Simulation summary

- amorphous Ge22Te55Se23: r²SCAN+rVV10 (remark: a learned potential made the glass) mass density 5.116 g/cm³, Young's modulus 17.765 GPa, mean coordination 2.503, average bond length 2.597 Å, formation energy per atom (E_form) -0.011 eV per atom
- cesium hexafluoroantimonate (CsSbF6) in R-3, rhombohedral, n-type carriers: HSE06 with spin–orbit coupling thermoelectric power at 600 K and a carrier density of 1e+18 cm⁻³ -555 μV/K, thermoelectric power at 600 K and a carrier density of 1e+19 cm⁻³ -358 μV/K, thermoelectric power at 600 K and a carrier density of 1e+20 cm⁻³ -174 μV/K, thermoelectric power at 600 K and a carrier density of 1e+21 cm⁻³ -48 μV/K
- distrontium cuprate (Sr2CuO3) in Immm, orthorhombic, +2% uniaxial strain along [001]: HSE lowest zone-center optical phonon frequency (negative if imaginary) 113.3 cm^-1
- AgCuHgGeSe4 in I-4, tetragonal, at 300 K: r²SCAN+rVV10 force from third-order IFCs as % of that from second-order IFCs at classical thermal displacements 24, percentage contribution of four-phonon processes to the scattering of heat-carrying phonons 33, percentage contribution of tunneling to thermal conductivity 19
- Fe3Al2Si4(010)/Ru(10-11), coincidence cell 3: r²SCAN+rVV10 separation work 4.67 J m⁻², closest atomic contact across the interface 2.26 Å, Φ(Fe3Al2Si4) − Φ(Ru) 0.0723 eV
- Ca2Bi in I4/mmm, tetragonal: r²SCAN+rVV10 occupation n_6s per Bi atom 1.8, occupied Bi 6s band center relative to the valence band maximum -10.69 eV, occupation n_6p per Bi atom 5.0, occupied Bi 6p band center relative to the valence band maximum -2.15 eV
- gamma-glycine (C2H5O2N): r²SCAN+rVV10 V/N 7.5 Å3/atom [lab value: volume = 7.78 Å³/atom (153 K, diffraction)]
- CuMnO3 in P-1, triclinic: r²SCAN+U formation energy from the elements -1.42 eV per atom
- Na4SrCl6 in Cmcm, orthorhombic: HSE calculated smallest direct gap 6.49 eV, calculated SOC-corrected band gap 6.47 eV
- K4ZrTe4 in P42/nmc, tetragonal: r²SCAN+rVV10 abs(CQ) for Zr 5.52 MHz, highest-frequency Zr NQR line 1.66 MHz, EFG Vzz (Te) 2.97 ×10²¹ V/m², EFG asymmetry parameter η at the Te site 0.88
- YGe2TaO8 in I-4m2, tetragonal, on the lattice of ScGe2TaO8: mTASK calculated E_gap 4.99 eV
- nitratine (NaNO3) in R-3c: GW (G0W0@r²SCAN) calculated E_gap 7.72 eV
- LiSi3P3 in Pbam, orthorhombic: r²SCAN shear elastic modulus 24 GPa, Young's modulus 61 GPa
- Ta5WAs2 in Immm, orthorhombic: r²SCAN ε2^inter(3 eV) 17, ε2^inter(5 eV) 14
- LaNiPdAs2 in P4/nmm, tetragonal: r²SCAN real part of the dielectric constant at a wavelength of 633 nm 2.0, imaginary permittivity ε″ at 633 nm 14
- Al/Ga2AsSb(001) Schottky contact: r²SCAN with HSE06 band edges (remark: this method failed a lab check: a barrier's change between two contacts on one III–V crystal; this method failed a lab check: a barrier's change between two nitrides or other such compounds on Si or Ge) electron Schottky barrier 0.08 eV, hole Schottky barrier 0.33 eV
- antiperovskite Ca3SnO, +1.5% biaxial strain in the (111) plane, other dimensions held: B1WC calculated E_gap 0.62 eV
- wurtzite beryllium selenide, Be-site vacancy: r²SCAN with HSE06 band edges (remark: further charges may be stable) E(2−/1−) - E_VBM 1.45 eV, E_CBM - E(2−/1−) 2.67 eV
- Tl2CeGeS4 in P2/m, monoclinic: r²SCAN+rVV10 calculated E_gap 0.34 eV
- SrGd2O4 in Fd-3m, cubic: r²SCAN critical temperature for antiferromagnetic order 0.56 K, mean-field transition temperature TMF 8.6 K, Curie-Weiss temperature θCW -25 K, energy span of the magnon dispersion 1.2 meV [lab value: SrGd2O4 (orthorhombic, Pnma): Néel temperature = 2.8 K, Curie-Weiss temperature = -6 K]
- ScCoRh2C in P4/mmm, tetragonal: r²SCAN DOS at the Fermi level 0.28 per eV per atom
- ZrIrCu in Cmcm, orthorhombic: r²SCAN EFG Vzz (Zr) 5.84 ×10²¹ V/m², EFG asymmetry parameter η at the Zr site 0.22, abs(CQ) for Zr 24.9 MHz, highest-frequency Zr NQR line 7.39 MHz, EFG Vzz (Cu) 4.60 ×10²¹ V/m², EFG asymmetry parameter η at the Cu site 0.11
- ZnTeO4 in P2/c, monoclinic: GW (G0W0@r²SCAN) calculated smallest direct gap 3.51 eV, quasiparticle weight at the valence band maximum 0.77, QP renormalization factor Z_CBM 0.82, calculated SOC-corrected band gap 3.17 eV, calculated minimum vertical band gap in the presence of SOC 3.51 eV
- BaV6S8 in R-3: r²SCAN avg. Bader charge (Ba) 1.54 e, avg. Bader charge (V) 1.29 e, avg. Bader charge (S) -1.16 e